We ran r2SCAN+rVV10 on YSr2KBr8 [#10] and found that its mean Bader effective charge QB of K is 0.85 e, its mean Bader effective charge QB of Sr is 1.60 e, its mean Bader effective charge QB of Y is 2.12 e and its mean Bader effective charge QB of Br is -0.77 e.
We ran r2SCAN with HSE06 band edges on a Ca-site vacancy (VCa) in CaMgAsO4F [#15] and found that its (−/2−) double acceptor level above the valence band is 2.33 eV and its (−/2−) double acceptor level below the conduction band is 3.99 eV.
When the (110) surface of RuIr3Sn8 [Pm-3m] is calculated with r²SCAN, the E_surf is 1.00 J m-2.
We ran r²SCAN on Ir2SrBa [#38] and found that its density of states at the Fermi energy including spin-orbit interaction is 0.44 per eV per atom.
We ran r2SCAN with HSE06 band edges on a Mg-for-In substitution (MgIn) in In2CaO4 [#227] (remark: further charges may be stable) and found that its zero-phonon energy for electron capture at a centre of charge 0 is 2.37 eV, its relaxation energy for electron capture in charge state 0 is 1.00 eV, its mean energy of the phonons coupled to electron capture by a center of charge 0 is 53 meV, its Huang–Rhys factor S (lower bound, electron capture, q = 0) is 18.7, its configuration-coordinate crossing-point barrier for electron capture by the 0 charge state is 0.47 eV and its peak emission energy Eem for electron capture at charge 0 (if radiative) is 1.37 eV.
We ran HSE on an O-site vacancy (VO) in melt-quenched amorphous Zr16.67Si16.67O66.67 (arithmetic mean over sites) (remark: this method missed its lab check; a learned potential made the glass; only 2 of 6 sites gave a value) and found that its unrelaxed charge transition level from E_VBM, 0 → -1 in the 0 geometry is 5.85 eV and its unrelaxed charge transition level, energy below E_CBM, 0 → -1 in the 0 geometry is -0.20 eV.
We ran r2SCAN+rVV10 and PBEsol+U on NiPS4 [P-1] and found that its maximum polar LO phonon wavenumber is 640 cm^-1.
When C10H6AgNO2 [#15] is calculated with r2SCAN+rVV10, the cell volume per atom is 10.0 Å³/atom.
We ran r²SCAN on Li4SeO5 [#15] (600 K) and found that its frequency at 50% cumulative lattice thermal conductivity for 100 nm grains is 87 cm^-1 and its frequency at 90% cumulative lattice thermal conductivity for 100 nm grains is 216 cm^-1.
When Sn4NiMn4 [#124] is calculated with r²SCAN, the calculated band gap is 0.00 eV.
When a Dy-for-Tl substitution (DyTl) in TlLi5O4 [#137] is calculated with r2SCAN with HSE06 band edges, the N_unpaired (excluding 4f, q = +1) is 1 and the N_unpaired (excluding 4f, q = 0) is 0.00.
We ran r2SCAN+rVV10 on Zr4N5 [#12] and found that its cell volume per atom is 13.1 Å³/atom.
We ran r²SCAN on BaF3 [Pmmn] and found that its K/μ is 3.40, its longitudinal sound velocity vL is 4.11 km/s, its shear sound velocity is 1.89 km/s, its mean sound speed is 2.13 km/s, its TD is 248 K and its minimum lattice thermal conductivity κ_min is 0.67 W/m·K.
When the (100) surface of Cs2NaMnF6 [C2/m] (ending in Cs over F and Cs, from the bulk band edges) is calculated with HSE, the CBM depth below vacuum is 2.27 eV.
When Nb2TiO4 [#12] is calculated with r2SCAN+U (remark: the magnetic order is undecided), the maximum magnetic moment on an individual atom is 0.69 μ_B, the magnetic polarization J is 0.13 T, the magnitude of the spin polarization at the Fermi level is 36 % and the min(E_non-FM) − EFM is -1 meV per magnetic atom.
We ran r2SCAN+SOC on SnAl5Ac3O14 [#150] and found that its r2SCAN+SOC band gap is 4.51 eV.
When orthorhombic BaPd(111) deposited on orthorhombic MoO3(100) is calculated with r2SCAN+rVV10, the minimum distance across the interface d_min is 2.13 angstrom and the interface dipole is -3.84 eV.
Measurements on AgF2 (Pbca) find a volume of 13.59 Å³/atom (diffraction). When AgF2 [#33] is calculated with r²SCAN, the cell volume per atom is 14.1 Å³/atom.
When LiCuP2O6 [C2/c] is calculated with r²SCAN, the Li-site Vzz is -0.157 ×10²¹ V/m², the ηQ(Li) is 0.47, the magnitude of the Li quadrupole coupling constant is 0.152 MHz, the highest Li NQR frequency is 0.079 MHz, the Cu-site Vzz is -8.56 ×10²¹ V/m² and the ηQ(Cu) is 0.76.
When FeRuAl2 [P2/m] is calculated with r²SCAN, the second-order elastic constant C44 is 113 GPa, the second-order elastic constant C55 is 80.0 GPa, the second-order elastic constant C66 is 123 GPa, the second-order elastic constant C15 is 34.0 GPa, the second-order elastic constant C25 is -1.5 GPa and the second-order elastic constant C35 is 15.9 GPa.
When CdAg2SiTeSe3 [#8] is calculated with r2SCAN and r2SCAN+rVV10, the maximum polar LO phonon wavenumber is 420 cm^-1.
We ran the learned potential PET-MAD, at its own relaxed structure and not DFT's on Pd2CaSeO6 [#11] and found that its equilibrium volume predicted by a machine-learned interatomic potential is 12.40 Å³/atom, its MLFF-predicted E_form after MLFF relaxation is -1.152 eV per atom and its ΔE_MLIP vs. competing phases (all phases MLIP-relaxed) is 169 meV atom⁻¹.
When a (101)-oriented surface of AlHg2AgS4 [#121] (terminated by half a layer of Ag, with S beneath) is calculated with r²SCAN, the E_surf is 0.30 J m-2.
When CoRb3F6 [#225] is calculated with r2SCAN+rVV10, the ΔHf is -2.77 eV per atom.
We ran r²SCAN on the Mössbauer signal from 121Sb nuclei in ZrCu2Sb2O4Se2 [#139] and found that its Sb isomer shift relative to InSb is -7.97 mm/s, its nuclear quadrupole coupling constant of antimony is 3.28 mm/s, its Sb-site Vzz is -7.49 ×10²¹ V/m² and its ηQ(Sb) is 0.00.
When Np2Se5 [P42/nmc] is calculated with DFT-LDA, the density of states within about 0.4 eV of the Fermi energy is 1.871 states/eV per atom, the spin polarisation near the Fermi level is 92.29 % and the largest local spin magnetic moment μ_spin is 3.225 μ_B.
When Sn4SbAs2 [#1] is calculated with GGA-PBEsol, the ΔHf is 0.02 eV per atom.
When AlSc2Y3N6 [#65] is calculated with B3PW91, the calculated smallest direct gap is 1.721 eV.
We ran optB88-vdW on Ag2KSbSe4 [#121] (-0.5% biaxial strain parallel to (100)) and found that its density of states within about 0.2 eV of the Fermi energy is 0.021 states/eV per atom.
When Ag4Ba2O3 [#71] is calculated with r²SCAN, the cell volume per atom is 18.2 Å³/atom.
When CoRu3Mo4 [#139] is calculated with GGA-PBEsol, the ΔHf is 0.05 eV per atom.
Measurements on Cr2NaK3O8 (P-3m1) find a highest zone-centre phonon of 943.5 cm⁻¹ (powder, 297 K, infrared absorption). When trigonal Cr2NaK3O8 is calculated with r²SCAN (remark: without LO-TO splitting), the highest Γ-point phonon frequency is 988 cm^-1.